- Al2MnTe4 in I-42m, #121: r2SCAN+rVV10 theoretical min. direct gap 1.71 eV
- CsSbSe3 in P-1, #2: HSE06 theoretical energy band gap 1.61 eV
- PdCl2 in P42/m: r2SCAN+rVV10 ΔE_f -0.69 eV atom⁻¹; vs expt.: PdCl2 (phase not stated): formation enthalpy = -180 kJ/mol (298 K)
- cubic BaF2 in Fm-3m, #225: RPBE cell volume per atom 21.5 A^3/atom; vs expt.: volume = 19.86 Å³/atom (diffraction)
- alpha-Nb2C in Pnma, #62: PBEsol DOS within ~0.4 eV of E_F 0.476 states/eV per atom
- CuKRbP in Pbcm, #57: r2SCAN+rVV10 ΔE_f -0.41 eV atom⁻¹
- AlRhB2O6 in R-3, #148: r2SCAN cell volume per atom 8.5 A^3/atom
- MoSi2-type Al2Os: PBEsol cell volume per atom 13.8 A^3/atom
- Al2RhSr in Cmcm, #63: PBE cell volume per atom 22.2 A^3/atom
- CoRuAl2 in P4/mmm, 1 + 1 superlattice: r2SCAN electrical resistivity at 300 K 6.8 μΩ cm
- GeP2 in Pbam, #55: r2SCAN net magnetization 0.00 μB per atom
- RhAg2TlF6 in R3, #146: r2SCAN ΔE_f -1.62 eV atom⁻¹
- LuAsSe in P4/nmm: rev-vdW-DF2 net magnetization 0.00 μB per atom
- Fe4Li2S7 in P1, #1: PBEsol maximum local magnetic moment 2.67 μ_B, spontaneous magnetization 0.00 T
- Mg4H5F3 in Imm2, #44: HSE06@PBE theoretical energy band gap 5.63 eV
- Al16Pt7Li6 in R-3m, #166: r2SCAN, from the optical spectrum conduction-electron plasma energy 4.37 eV
- Mo4BaP4(1 0 0) in Cmmm, #65, alternate slab termination: PBE E_surf 0.72 J/m2
- SnIBr in Pnma: r2SCAN+rVV10 cell volume per atom 33.5 A^3/atom
- delta-HAlO2 in Pmn21, #31, under biaxial strain of -1.5% in the (001) plane: PBE+D3(BJ) hole effective mass m_h* harmonically averaged over directions 0.930 mₑ, E_strain 4.327 meV/atom, average in-plane stress (σ_xx + σ_yy)/2 (tensile > 0) -6.654 GPa
- Pb2CaTeO6 in P21/c, #14: r2SCAN+rVV10 cell volume per atom 14.2 A^3/atom
- AlLaSrO4 in I4mm, #107: PBEsol, fully quasi-harmonic full-QHA α_V/3 at room temperature (PBEsol) 11.5 10⁻⁶/K; vs expt.: AlLaSrO4 (tetragonal, I4/mmm): linear thermal expansion coefficient = 10.05 10⁻⁶/K
- Ga3P2Sb in I-4m2, #119: HSEsol theoretical energy band gap 1.25 eV; vs expt.: Ga3P2Sb (alloy, F-43m): band gap = 1.65 eV (film)
- Janus SnSSe in P3m1, #156, (0001) biaxial strain, ε_∥ = +3%, ε_⊥ = 0: PBE+D3(BJ) average nearest-neighbor distance ⟨d_NN⟩ 2.678 Å, shortest center-to-vertex distance in the S coordination polyhedron 2.652 Å, longest center-to-vertex distance in the S coordination polyhedron 2.652 Å
- Si5GeN8 in Pm, #6, under biaxial strain of +2% in the (001) plane: PBE0@PBE theoretical direct band gap 6.125 eV
- VTl3S4 in I-43m, #217: r2SCAN+rVV10 ΔE_f -0.72 eV atom⁻¹
- NbP in P-6m2, #187: r2SCAN (remark: doubtful) basal-plane resistivity due to electron-phonon scattering at room temperature 32.58 μΩ cm, phonon-limited resistivity along the c axis at room temperature 14.87 μΩ cm, λ_e-ph 0.094, average distance an electron travels between collisions at room temperature 20.25 nm; vs expt.: NbP (I41md): resistivity = 73 μΩ cm (300 K)
- LuAP (AlLuO3): r2SCAN+rVV10 lowest zone-centre optical mode frequency 99 cm-1, wavenumber of the highest vibrational mode at the Brillouin zone center with TO–LO splitting 768 cm-1
- carbon defect in Al16Ga20N36: VASP (HSE06 on PBE+U geometries) E_t − E_v 1.256 eV, log10 of the capture coefficient for holes -7.57 cm³/s, DLTS peak temperature T_m 578 K, radiative capture coefficient C_n 0.668 10⁻¹³ cm³/s
- Fe6Ba2O11 in R3, #146: r2SCAN+U ΔE_f -1.98 eV atom⁻¹
- PdGeS in P213, #198: r2SCAN volumetric mass density 6.77 g/cm^3, energy relative to competing phases 23 meV/atom, E_coh per atom 4.11 eV atom⁻¹
- LaCaNaSb2 in P3m1, #156: r2SCAN volumetric mass density 4.38 g/cm^3, energy relative to competing phases 64 meV/atom, E_coh per atom 3.56 eV atom⁻¹
- MoN in P63/mmc, #194, neutral carbon interstitial defect (C_i), 32-atom supercell, N-rich conditions: LAK (remark: doubtful: it includes the strain energy of another functional's geometry) energy of formation 4.66 eV